Calculated properties

[PBEsol] η-AuSn4(1 0 0) surface (Ccce), film thickness 13.1 Å: work function = 4.3 eV
[r2SCAN] Ag2V3SbS6 (Amm2), 121Sb Mössbauer spectroscopy: isomer shift against InSb (Sb) = -2.57 mm/s, quadrupole coupling (Sb) = -20.52 mm/s, field gradient Vzz (Sb) = 46.8 ×10²¹ V/m², field gradient's asymmetry (Sb) = 0.01
[r2SCAN] Li2AgIn (F-43m): states at the Fermi level = 0.31 per eV per atom
[r2SCAN] UPtGe (Pnma): electrons per atom (filled shells, U 6d) = 2.6, band centre from the Fermi level (filled shells, U 6d) = -3.45 eV, electrons per atom (filled shells, U 5f) = 3.0, band centre from the Fermi level (filled shells, U 5f) = -0.79 eV, electrons per atom (filled shells, Pt 5d) = 8.8, band centre from the Fermi level (filled shells, Pt 5d) = -4.07 eV
[r²SCAN+rVV10] Ba2AuAs (R3m): electron mass (in the ab plane) = 0.43 m_e, electron mass (along c) = 0.55 m_e
[DD-RSH-CAM] CdZn3Se4 (P-4m2), interstitial H: transition level above valence band (+1/-1) = 2.03 eV, transition level below conduction band (+1/-1) = 0.67 eV
[r²SCAN+rVV10] CsLiY2Te4 (Cmcm): quadrupole coupling size (Li) = 0.053 MHz, highest NQR line (Li) = 0.028 MHz, field gradient Vzz (Y) = -1.57 ×10²¹ V/m², field gradient's asymmetry (Y) = 0.62
[r2SCAN] CaFe2O4-type BaHo2O4, absolute temperature 600 K: lattice thermal conductivity = 3.2 W/(m K), isotopically pure lattice thermal conductivity = 3.2 W/(m K), lattice thermal conductivity in 100 nm grains = 2.5 W/(m K), lattice thermal diffusivity = 1.2 mm²/s, isochoric heat capacity = 2.59 MJ/(m³ K), heat capacity weighted anharmonic linewidth percent of frequency = 4.9
[r2SCAN] Hf4MnBi2 (I4/mcm): volume = 23 Å³/atom
[r2SCAN] Zr5AlSb2 (I4/mcm): elastic constant (C11) = 225 GPa, elastic constant (C12) = 89.8 GPa, elastic constant (C13) = 60.1 GPa, elastic constant (C33) = 194 GPa, elastic constant (C44) = 48.0 GPa, elastic constant (C66) = 80.1 GPa
[rVV10] NiGe (P4/nmm): density of states within about 0.4 eV of the Fermi level = 0.346 states/eV per atom
[r²SCAN+rVV10 with HSE06 band edges] InGaP2(100) [zincblende (110)] on top of AgIn5Se8(001): valence offset (film less substrate) = 0.37 eV, conduction offset (film less substrate) = 0.97 eV
[r2SCAN] In7AlSb8 (F-43m): band edge's slope at 300 K (valence edge at a fixed lattice) = 0.14 meV/K, band edge's zero point shift (valence edge at a fixed lattice) = 13 meV, band edge's shift at 300 K (valence edge at a fixed lattice) = 48 meV
[r2SCAN] KPd2F5 (Pnma), absolute temperature 300 K: frequency below which heat is carried in 100 nm grains (50%) = 43 cm-1, frequency below which heat is carried in 100 nm grains (90%) = 308 cm-1
[HSE06] Zr2Ni2GeSi (P4mm) (remark: doubtful: it includes the strain energy of another functional's geometry): formation energy = -0.9 eV/atom
[r2SCAN] YZnAlGe2 (P3m1) (remark: metallic, and in good metals electrons carry most of the heat): bulk over shear modulus = 1.68, longitudinal sound speed = 5.19 km/s, transverse sound speed = 2.99 km/s, mean sound speed = 3.32 km/s, Debye temperature = 361 K, minimum lattice thermal conductivity = 0.83 W/(m K)
[r2SCAN] Mn2Pd3Ga (Cmmm): volume = 15 Å³/atom
[r²SCAN+rVV10] B18H16S2 (P21/c): calculated band gap = 4.3 eV
[LDA] CuNbAl2 (P4/mmm): formation energy = -0.4 eV/atom
[r²SCAN+rVV10] Li2Sn(BO3)2 (P-3): energy above hull = 72 meV/atom, cohesive energy = 5.66 eV/atom, density = 3.68 g/cm³, formation energy with spin-orbit coupling = -2.352 eV/atom
[PBEsol] FeRhPt4 (Amm2), at the lattice parameters of FeRhNi4: calculated band gap = 0.0 eV
[r²SCAN + spin-orbit coupling] V2O5 (Cmcm), electrons: Seebeck coefficient at 300 K (doping 1e+18 per cm³) = -690 μV/K, Seebeck coefficient at 300 K (doping 1e+19 per cm³) = -492 μV/K, Seebeck coefficient at 300 K (doping 1e+20 per cm³) = -296 μV/K, Seebeck coefficient at 300 K (doping 1e+21 per cm³) = -113 μV/K
[r2SCAN] Cs2ZrMo3O12 (C2/c): hole mass (along b) = 6.0 m_e, hole mass (along c) = 14 m_e
[r²SCAN+rVV10] La2GaTe (P4/mmm): mean Bader charge (La) = 1.41 e, mean Bader charge (Ga) = -1.41 e, mean Bader charge (Te) = -1.41 e
[r²SCAN + spin-orbit coupling] NiPdCu2 (Pmmn): orbital moments (spins along a, Ni) = 0.061 μB, orbital moments (spins along a, Pd) = 0.003 μB
[r2SCAN] Na4Cu2Te2S (Cmcm): magnetic moment = 0.0 μB/atom
[r²SCAN+SOC] TiNbW2N4 (Amm2), neutral W vacancy defect (Vac_W) (site 1 of 2), supercell size: 24 atoms: density of states within about 0.4 eV of the Fermi level = 0.235 states/eV per atom
[PBEsol] W: volume = 16 Å³/atom [experiment: volume = 15.85 Å³/atom (298 K, diffraction)]
[r²SCAN+D4] Al3N2As (I-4m2): density of states within about 0.2 eV of the Fermi level = 0.048 states/eV per atom
[r2SCAN] LaZnAsO (R-3m), absolute temperature 300 K: median free path (heat carriers) = 73 nm, median speed (heat carriers) = 2.5 km/s, median lifetime (heat carriers) = 27 ps
[r2SCAN] Ca3Au2In4 (C2/m): elastic constant (C11) = 81.2 GPa, elastic constant (C12) = 49.0 GPa, elastic constant (C13) = 28.1 GPa, elastic constant (C22) = 102 GPa, elastic constant (C23) = 44.8 GPa, elastic constant (C33) = 75.5 GPa
[r2SCAN] Sc2InSe4 (Cmcm) (remark: metallic, and in good metals electrons carry most of the heat): bulk over shear modulus = 2.00, longitudinal sound speed = 4.33 km/s, transverse sound speed = 2.37 km/s, mean sound speed = 2.64 km/s, Debye temperature = 274 K, minimum lattice thermal conductivity = 0.61 W/(m K)